* SiC (silicon carbide) in P6̄m2, (0001) in-plane biaxial strain of -1.5%: rev-vdW-DF2 lowest optical phonon at the zone centre (negative if imaginary) 66.60 cm⁻¹
* L12 NiPt₃ in Pm3̄m: SevenNet-0 (machine-learned potential) lowest optical phonon at the zone centre (negative if imaginary) 81.78 cm⁻¹
* Al₃NP₂ in Imm2: DFT-PBEsol lowest optical phonon at the zone centre (negative if imaginary) 136.3 cm⁻¹, mean lattice thermal conductivity at 300 K 42.90 W/(m K), mean lattice thermal conductivity at 300 K with a single isotope of each element 42.91 W/(m K)
* LaOCl in P4/nmm, at 4.5 GPa: DFT-PBEsol lowest optical phonon at the zone centre (negative if imaginary) 126.0 cm⁻¹, mean lattice thermal conductivity at 300 K 8.545 W/(m K), lattice thermal conductivity across the c axis at 300 K 10.67 W/(m K), lattice thermal conductivity along the c axis at 300 K 4.305 W/(m K), mean lattice thermal conductivity at 300 K with a single isotope of each element 8.668 W/(m K)
* antifluorite lithium sulphide in Fm3̄m: PET-OMAD-S (machine-learned potential) lowest optical phonon at the zone centre (negative if imaginary) 331.2 cm⁻¹
* wurtzite AlN in P63mc: DFT-PBE lowest optical phonon at the zone centre (negative if imaginary) 237.0 cm⁻¹
* GaIn₂P₃ in P3m1: DFT-PBEsol lowest optical phonon at the zone centre (negative if imaginary) 46.78 cm⁻¹, mean lattice thermal conductivity at 300 K 33.69 W/(m K), lattice thermal conductivity across the c axis at 300 K 34.86 W/(m K), lattice thermal conductivity along the c axis at 300 K 31.36 W/(m K), mean lattice thermal conductivity at 300 K with a single isotope of each element 34.21 W/(m K)
* Ta₂Ag in P3̄m1, keeping the Mo₂Ag lattice: EAM (force field) lowest optical phonon at the zone centre (negative if imaginary) 80.09 cm⁻¹
* CaF₂ (calcium fluoride) in Fm3̄m, uniaxial ε_[110] = +1.5%, ε_⊥ = 0: DFT-PBE lowest optical phonon at the zone centre (negative if imaginary) 220.9 cm⁻¹
* TaWCu2 in Fm-3m: PET-MAD-S 1.6 (machine-learned potential) lowest optical phonon at the zone centre (negative if imaginary) 133.5 cm⁻¹
* zinc-blende CdSe in F-43m, +0.8% biaxial strain in the (001) plane: DFT-PBEsol lowest optical phonon at the zone centre (negative if imaginary) 165.2 cm⁻¹, mean lattice thermal conductivity at 300 K 8.992 W/(m K), lattice thermal conductivity across the c axis at 300 K 8.905 W/(m K), lattice thermal conductivity along the c axis at 300 K 9.166 W/(m K), mean lattice thermal conductivity at 300 K with a single isotope of each element 9.291 W/(m K); vs measured: unstrained CdSe (hexagonal, point group 6mm, P63mc): thermal conductivity = 6.2 W/(m K) (single crystal, in the basal plane, 293 K), thermal conductivity = 6.9 W/(m K) (single crystal, along c, 293 K); unstrained CdSe (wurtzite, P63mc): thermal conductivity = 0.09 W/(cm K) (300 K)
* Ba₂CuO₂Cl in R3̄m: AM05 lowest optical phonon at the zone centre (negative if imaginary) 44.68 cm⁻¹
* Pd₂CuIn in P3m1: DFT-r2SCAN lowest optical phonon at the zone centre (negative if imaginary) 66.44 cm⁻¹
* Sc₃PbC in Pm3̄m: rev-vdW-DF2 lowest optical phonon at the zone centre (negative if imaginary) 122.6 cm⁻¹
* MoNbSi in P3m1: MACE-MPA-0 (machine-learned potential) lowest optical phonon at the zone centre (negative if imaginary) 89.23 cm⁻¹
* HfMoSi in P3m1: PET-OMAD-S (machine-learned potential) lowest optical phonon at the zone centre (negative if imaginary) 123.6 cm⁻¹
* InGaO₃ II: DFT-PBEsol lowest optical phonon at the zone centre (negative if imaginary) 82.20 cm⁻¹, mean lattice thermal conductivity at 300 K 21.83 W/(m K), lattice thermal conductivity along the c axis at 300 K 20.21 W/(m K), mean lattice thermal conductivity at 300 K with a single isotope of each element 21.93 W/(m K)
* hcp Y in P63/mmc, +0.5% biaxial strain in the (0001) plane: PET-OMat-S (machine-learned potential) lowest optical phonon at the zone centre (negative if imaginary) 78.76 cm⁻¹
* LiCd2P2 in I4/mmm: DFT-PBEsol lowest optical phonon at the zone centre (negative if imaginary) -123.8 cm⁻¹
* TaTiNbN₃ in I4mm: DFT-PBEsol lowest optical phonon at the zone centre (negative if imaginary) 107.2 cm⁻¹
* layered perovskite strontium orthotitanate, uniaxial [001] strain of -1%: DFT-PBEsol lowest optical phonon at the zone centre (negative if imaginary) 114.6 cm⁻¹, mean lattice thermal conductivity at 300 K 5.394 W/(m K), lattice thermal conductivity across the c axis at 300 K 5.631 W/(m K), lattice thermal conductivity along the c axis at 300 K 4.921 W/(m K), mean lattice thermal conductivity at 300 K with a single isotope of each element 5.410 W/(m K); vs measured: Sr2TiO4 (I4/mmm): thermal conductivity = 2.9 W/(m K) (film, 200 nm, along c, 295 K, time-domain thermoreflectance)
* ScGaAlN₃ in I4mm: PET-MAD-S 1.6 (machine-learned potential) lowest optical phonon at the zone centre (negative if imaginary) 146.2 cm⁻¹
* CsO₃Br in R3m: DFT-PBEsol lowest optical phonon at the zone centre (negative if imaginary) 72.43 cm⁻¹
* Ga₂AlN₃ in P3m1: DFT-PBEsol lowest optical phonon at the zone centre (negative if imaginary) 121.5 cm⁻¹, mean lattice thermal conductivity at 300 K 128.2 W/(m K), lattice thermal conductivity across the c axis at 300 K 145.3 W/(m K), lattice thermal conductivity along the c axis at 300 K 93.92 W/(m K), mean lattice thermal conductivity at 300 K with a single isotope of each element 142.3 W/(m K)
* c-zirconium dioxide: PET-MAD-S 1.6 (machine-learned potential) lowest optical phonon at the zone centre (negative if imaginary) 246.0 cm⁻¹
* B2 PdCu in Pm-3m, -1% uniaxial strain along [110]: DFT-r2SCAN lowest optical phonon at the zone centre (negative if imaginary) 209.7 cm⁻¹
* rock-salt ScS in Fm-3m, +3% biaxial strain in the (111) plane, other dimensions held: DFT-r2SCAN lowest optical phonon at the zone centre (negative if imaginary) 277.4 cm⁻¹
* ScH₂ (scandium dihydride) in Fm3̄m, keeping the LuH₂ lattice: DFT-PBE lowest optical phonon at the zone centre (negative if imaginary) 777.4 cm⁻¹
* C15 ZrV2 in Fd-3m: PET-OMAD-S (machine-learned potential) lowest optical phonon at the zone centre (negative if imaginary) 132.5 cm⁻¹
* Ti₃AlGe in Pm3̄m: DFT-PBEsol lowest optical phonon at the zone centre (negative if imaginary) -123.6 cm⁻¹
* YScInN₃ in P3m1: DFT-PBEsol lowest optical phonon at the zone centre (negative if imaginary) 104.0 cm⁻¹, mean electronic relative permittivity 9.373, long-wavelength refractive index (mean over directions) 3.062
* CdCl2 in R-3m, +2.4% uniaxial strain along [11-20]: PET-MAD-S 1.6+D3(BJ) (machine-learned potential) lowest optical phonon at the zone centre (negative if imaginary) 130.4 cm⁻¹, mean lattice thermal conductivity at 300 K 2.379 W/(m K), lattice thermal conductivity across the c axis at 300 K 3.063 W/(m K), lattice thermal conductivity along the c axis at 300 K 1.012 W/(m K), mean lattice thermal conductivity at 300 K with a single isotope of each element 2.397 W/(m K)